Computed values

## HfZrB4 (space group Pmmm)
r2SCAN results
electron-phonon interaction constant lambda: 0.131
electronic mean free path ℓ at 300 K: 45.84 nm

## hexagonal lithium peroxide (LiO) (space group P6̄2m, No. 189)
BEEF-vdW results
volume per atom: 8 Å3/atom
measured: LiO (P63/mmc): volume = 8.47 Å³/atom (diffraction)

## triclinic (N₂)(AsF₅) (space group P1, No. 1)
r2SCAN+rVV10 shifted to the HSE06 gap results
direct absorption edge (α = 1 μm⁻¹): 8.25 eV
calculated blueshift of the absorption onset from the bandgap: 0.32 eV
direct absorption edge (α = 10 μm⁻¹): 8.54 eV
absorption coefficient at 589 nm from direct transitions: 0.00 per μm
theoretical maximum power conversion efficiency of a 0.5 μm thick solar cell from direct absorption: 0.0 %

## monoclinic KNaTa₂Si₄O₁₄ (space group Pc, No. 7)
HSE06 results
calculated smallest direct gap: 5.65 eV
calculated energy gap including spin-orbit interaction: 5.53 eV

## SmAlO3 (space group Pnma)
r2SCAN results
u_rms(Sm) along a at 298 K: 0.066 angstrom
√⟨u_b²⟩ of Sm at 298 K: 0.060 angstrom
u_rms of Sm along c at 298 K: 0.061 angstrom
u_rms(Al) along a at 298 K: 0.056 angstrom
√⟨u_b²⟩ of Al at 298 K: 0.055 angstrom
u_rms of Al along c at 298 K: 0.055 angstrom

## orthorhombic PdPt₁₄Zn (space group Amm2, No. 38)
r2SCAN results
modulus of the zinc nuclear quadrupole coupling e²Qq/h: 2.97 MHz
Zn NQR frequency ν_NQR (highest line): 0.868 MHz

## monoclinic C₂H₁₀N₂O₈P₂Zn₂ (space group C2/c, No. 15)
r2SCAN+rVV10 results
electron effective mass me* at 19° from a: 0.52 m₀
electron effective mass me* at 19° from the (001) normal: 0.67 m₀
effective mass of electrons along the crystallographic b axis: 0.83 m₀

## monoclinic C₇H₅FO₃ (space group P2₁/c, No. 14)
r2SCAN+rVV10 results
shortest H–O bond length: 1.00 angstrom
shortest C–H bond length: 1.08 angstrom
shortest C–O bond length: 1.25 angstrom
shortest C–F bond length: 1.34 angstrom
minimum C–C interatomic distance: 1.37 angstrom

## AgBF4 (space group Pnma), electrons
r2SCAN+SOC results
S at carrier concentration 1e+18 cm⁻³ and T = 300 K: -432 μV/K
S at carrier concentration 1e+19 cm⁻³ and T = 300 K: -239 μV/K
S at carrier concentration 1e+20 cm⁻³ and T = 300 K: -83 μV/K

## Bi7Ga16CrS32 (space group I4)
HSE06 results
calculated Eg: 1.9 eV

## L12 PtNi₃
HSE06 results
E_form: -0.2 eV atom⁻¹

## YZr2Al (space group Cmcm)
r2SCAN results
λ at the reflectance dip: 550 nm
reflectance at the local minimum of the reflection spectrum: 48 %